{"formula": "silicon(IV) oxide (SiO2)", "sg": "C2/m, no. 12", "xc": "HSE", "theoretical direct band gap [eV]": 7.65, "observed": "SiO2 (P42/mnm): optical gap = 8.75 eV (single crystal, 290 K, optical absorption threshold)"}
{"formula": "Ta4Ir5Sb5", "sg": "I-4, no. 82", "case": "holes", "xc": "r2SCAN + SOC", "remark": "The undoped crystal's own electrons and holes change the coefficient by 10 μV/K or more up to 10¹⁸ per cm³ at 900 K, and the second set's often at heavier doping and lower temperature too. Those values hang on the gap, and on giving electrons and holes the same relaxation time. HSE06 gives these bands a gap of 1.53 eV", "Seebeck coefficient at 300 K and a carrier concentration of 1e+18 cm⁻³ [uV/K]": 621, "Seebeck coefficient at 300 K and a carrier concentration of 1e+19 cm⁻³ [uV/K]": 423, "Seebeck coefficient at 300 K and a carrier concentration of 1e+20 cm⁻³ [uV/K]": 230, "Seebeck coefficient at 300 K and a carrier concentration of 1e+21 cm⁻³ [uV/K]": 66}
{"formula": "GeSi7O16", "sg": "P3121", "xc": "r²SCAN", "remark": "signs depend on the cell's orientation", "second-order non-linear optical coefficient d11 [pm/V]": 0.48}
{"formula": "ordered Sc0.125Ga0.875N", "sg": "Cm, no. 8", "case": "carbon incorporated on the nitrogen sublattice, 2a position with (x, y, z) = (0.69, 0, 0.0)", "xc": "r2SCAN with HSE06 band edges", "remark": "further charges may be stable", "acceptor level (0/-) above E_v [eV]": 1.12, "acceptor level (0/-) below E_c [eV]": 2.26}
{"formula": "MgZrN2", "sg": "I41/amd, no. 141", "case": "magnesium self-interstitial", "xc": "HSE", "remark": "further charges may be stable", "double donor level (2+/+) above E_v [eV]": 1.60, "double donor level (2+/+) below E_c [eV]": 0.00, "donor level (+/0) above E_v [eV]": 1.60, "donor level (+/0) below E_c [eV]": 0.00}
{"formula": "CrBAsO", "sg": "Pmc21, no. 26", "xc": "r²SCAN", "incompressibility [GPa]": 124}
{"formula": "Sc6SbAs2Te3", "sg": "C2/m, no. 12", "xc": "r²SCAN", "remark": "metallic, and in good metals electrons carry most of the heat", "bulk-to-shear modulus ratio": 1.55, "longitudinal speed of sound [km s⁻¹]": 5.04, "transverse wave speed c_T [km s⁻¹]": 2.97, "average sound velocity [km s⁻¹]": 3.29, "characteristic Debye temperature Θ [K]": 341, "theoretical minimum κ_L [W/m·K]": 0.74}
{"formula": "C4H8ClLiO2", "sg": "P212121, no. 19", "xc": "r2SCAN+rVV10", "ΔH_f [eV atom⁻¹]": -0.6}
{"formula": "SrHg", "sg": "Pm-3m, no. 221", "xc": "r²SCAN", "σ_abs/V for a small spherical nanoparticle in water at λ = 400–700 nm [μm²/μm³]": 46, "σ_abs/V for a small spherical nanoparticle in water at λ = 700–1350 nm [μm²/μm³]": 5.1}
{"formula": "In4Te3", "sg": "Pnnm", "case": "holes", "xc": "HSE06 + SOC", "(S²σ/τ)_max at T = 300 K subject to abs(S) ≥ 100 μV/K [×10¹⁰ W/(m K² s)]": 2.6}
{"formula": "Ba4PtP", "sg": "P2/m, no. 10", "xc": "r2SCAN+SOC", "density of states within about 0.4 eV of the Fermi energy [states/eV per atom]": 0.656}
{"formula": "V3AuN", "sg": "Pm-3m, no. 221", "xc": "r²SCAN", "real part of the dielectric function at 633 nm": 6.3, "dielectric loss factor ε″ at 633 nm wavelength": 26}
{"formula": "Y5CTe4", "sg": "I4, no. 79", "xc": "r2SCAN+rVV10", "stiffness matrix element C11 [GPa]": 126, "stiffness matrix element C12 [GPa]": 37.6, "stiffness matrix element C13 [GPa]": 32.2, "stiffness matrix element C44 [GPa]": 28.0, "stiffness matrix element C66 [GPa]": 25.4}
{"formula": "V2RuGe", "sg": "Ama2, no. 40", "xc": "r²SCAN", "logarithmic derivative of the magnetic moment with respect to volume": 10.0, "bulk modulus under hydrostatic loading [GPa]": 222}
{"formula": "BaCeN2", "sg": "P63/mmc, no. 194", "xc": "r²SCAN", "vibrational contribution to the free energy at 50 K [meV per atom]": 38, "vibrational contribution to the free energy at 100 K [meV per atom]": 34, "vibrational contribution to the free energy at 200 K [meV per atom]": 17, "vibrational contribution to the free energy at 298 K [meV per atom]": -10, "vibrational contribution to the free energy at 600 K [meV per atom]": -135, "vibrational contribution to the free energy at 1000 K [meV per atom]": -359}
{"formula": "C8H18ClLiN2O4", "sg": "Fdd2, no. 43", "xc": "r2SCAN + SOC", "spin splitting ΔE_VB [meV]": 7, "conduction-electron spin splitting [meV]": 0.00}